Formula & Space group & Case & experiment & Theory & Remark & Result \\
\hline
(001) Y$_{3}$MnB$_{7}$ surface & Cmcm & top layer Y, then B and, on the other side, top layer B, then B and YMnB & - & r²SCAN & - & mean surface energy 2.35 J/m²; mean tensile surface stress averaged over directions 1.8 N/m \\
amorphous Hf42Ti35La18Si5 oxide & - & - & - & r²SCAN+rVV10 & a learned potential made the glass & harmonic heat capacity (500 K) 0.433 J/(g K); harmonic heat capacity (600 K) 0.448 J/(g K) \\
RhKRb$_{2}$F$_{6}$ & #225 & CB electrons & - & r²SCAN with spin–orbit coupling & - & Seebeck coefficient at 300 K (doping 1e+18 per cm³) -734 μV/K; Seebeck coefficient at 300 K (doping 1e+19 per cm³) -536 μV/K; Seebeck coefficient at 300 K (doping 1e+20 per cm³) -338 μV/K; Seebeck coefficient at 300 K (doping 1e+21 per cm³) -147 μV/K \\
Ba3MgTa2O9 & P-3m1 & - & - & HSE06, corrected for spin-orbit coupling & - & calculated least direct gap 4.98 eV \\
BaMgSi & #129 & - & volume = 27.88 Å³/atom (diffraction) & PET-OMAD-S (machine-learned potential) & - & volume 29 Å³/atom \\
Al$_{2}$Ga$_{6}$P$_{2}$SiSb$_{5}$ & #1 & closely spaced impurity pair & - & r²SCAN+rVV10 & doubtful: the reference from which the result counts may be unsound & interaction energy of the pair (negative for attraction) 0.186 eV \\
Au$_{3}$Sr$_{10}$LiO$_{15}$ & #8 & (110) facet & - & r²SCAN+rVV10 & may be polar & surface energy 1.1 J/m2 \\
UY$_{6}$O$_{12}$ & #148 & at a temperature of 300 K & - & r²SCAN & - & lattice thermal conductivity 4.8 W/(m K); isotopically pure lattice thermal conductivity 4.8 W/(m K); lattice thermal conductivity in 100 nm grains 3.3 W/(m K); lattice thermal diffusivity 2.0 mm²/s; isochoric heat capacity 2.37 MJ/(m³ K); heat capacity weighted anharmonic linewidth percent of frequency 2.1 \\
Nb$_{2}$Se$_{9}$ & #2 & - & - & r²SCAN+rVV10 & - & hole mass (at 40° from the normal to the ab plane) 2.1 m_e; hole mass (at 41° from a) 6.1 m_e; hole mass (at 48° from b) 7.4 m_e \\
La5Ge2Bi & I4/mcm & - & - & r²SCAN & - & bulk modulus 48 GPa \\
ZnAgBaF$_{7}$ & #14 & - & - & r²SCAN & - & field gradient Vzz (Ag) -1.95 ×10²¹ V/m²; field gradient's asymmetry (Ag) 0.08; field gradient Vzz (Ba) -4.96 ×10²¹ V/m²; field gradient's asymmetry (Ba) 0.89; quadrupole coupling size (Ba) 28.3 MHz; highest NQR line (Ba) 15.9 MHz \\
LiCaRuGa3 & R3m & -0.75% biaxial strain in the (0001) plane & - & PET-OMAD-S (machine-learned potential) & - & volume 17 Å³/atom \\
La3Sn2Ge2 & Immm & - & - & r²SCAN & - & resistivity times mean free path along worst axis 50.0 ×10⁻¹⁶ Ω m² \\
AuAg$_{5}$Se$_{4}$ & #12 & - & - & r²SCAN & - & absorption of a small sphere in water (400 to 700 nm) 16 μm²/μm³; absorption of a small sphere in water (700 to 1350 nm) 6.5 μm²/μm³ \\
PbNiFeTi$_{2}$Sb & #160 & - & - & GGA-PBEsol & the magnetic order is undecided & net moment 0.0 μB/atom \\
Tc$_{2}$NaBr$_{8}$ & #2 & - & - & r²SCAN+rVV10 shifted to the HSE06 gap & - & refractive index at long wavelengths 2.54; electronic permittivity 6.45; refractive index at 589 nm 2.59; birefringence at long wavelengths 0.620; birefringence at 589 nm 0.545; onset of direct absorption at 1 per μm 1.17 eV \\
C$_{13}$H$_{15}$N$_{3}$O$_{2}$ & #2 & - & - & r²SCAN with spin–orbit coupling & - & valence spin splitting 0.00 meV; valence spin splitting coefficient α 0.00 eV Å; conduction spin splitting 0.00 meV; conduction spin splitting coefficient α 0.00 eV Å \\
Mg2Co3Sn & R-3m & - & - & r²SCAN & - & resistivity times mean free path along worst axis 20.7 ×10⁻¹⁶ Ω m²; spin polarisation of current 86 % \\
Ti$_{4}$Y$_{2}$O$_{11}$ & #15 & - & - & r²SCAN & - & elastic constant (C11) 162 GPa; elastic constant (C12) 115 GPa; elastic constant (C13) 104 GPa; elastic constant (C22) 325 GPa; elastic constant (C23) 118 GPa; elastic constant (C33) 241 GPa \\
NbGaAl4 & P6322 & - & - & r²SCAN & - & density 4.65 g/cm³; energy above competing phases 153 meV/atom; cohesive energy 4.11 eV/atom; states at Fermi level 0.71 per eV per atom \\
GaZn$_{2}$AgO$_{4}$ & #121 & - & - & r²SCAN & without LO-TO splitting & top optical phonon 652 cm-1 \\
Hf2PtCu3 & P4mm & - & - & r²SCAN & - & hydrostatic bulk modulus 160 GPa \\
CaHfGeO5 & C2/c & holes & - & r²SCAN with spin–orbit coupling & - & highest power factor over relaxation time (300 K) 28 ×10¹⁰ W/(m K² s); highest power factor over relaxation time (600 K) 38 ×10¹⁰ W/(m K² s); highest power factor over relaxation time (900 K) 41 ×10¹⁰ W/(m K² s) \\
SnFBr & #11 & - & - & rVV10 & - & calculated smallest direct gap 2.195 eV \\
Co$_{9}$TiTa$_{2}$ & #160 & - & - & r²SCAN & - & volume 12 Å³/atom \\
Sc3Te & Cmcm & - & - & r²SCAN & - & elastic constant (C11) 118 GPa; elastic constant (C12) 34.8 GPa; elastic constant (C13) 52.8 GPa; elastic constant (C22) 121 GPa; elastic constant (C23) 47.9 GPa; elastic constant (C33) 117 GPa \\
Gd3Si5 on SiGe(110) & - & - & - & r²SCAN with HSE06 band edges & 4f levels left out & electron barrier 0.888 eV; hole barrier 0.146 eV \\
monoclinic double perovskite MoCaSr$_{2}$O$_{6}$ & - & positive charge carriers (holes) & - & r²SCAN with spin–orbit coupling & The holes are so heavy that they may hop rather than move in bands, which the calculation assumes & highest power factor over relaxation time (300 K) 10 ×10¹⁰ W/(m K² s); highest power factor over relaxation time (600 K) 11 ×10¹⁰ W/(m K² s); highest power factor over relaxation time (900 K) 13 ×10¹⁰ W/(m K² s) \\
TaZrN & #129 & (210) facet & - & r²SCAN+rVV10 & - & work function 3.5 eV \\
Sn$_{8}$Ba$_{2}$Sb & #2 & - & - & r²SCAN & - & volume 31 Å³/atom \\
tetragonal Fe2B & I4/mcm & - & - & r²SCAN & - & shear modulus 138 GPa \\
IrNi$_{4}$ & #87 & - & - & r²SCAN & - & energy of formation 0.0 eV/atom \\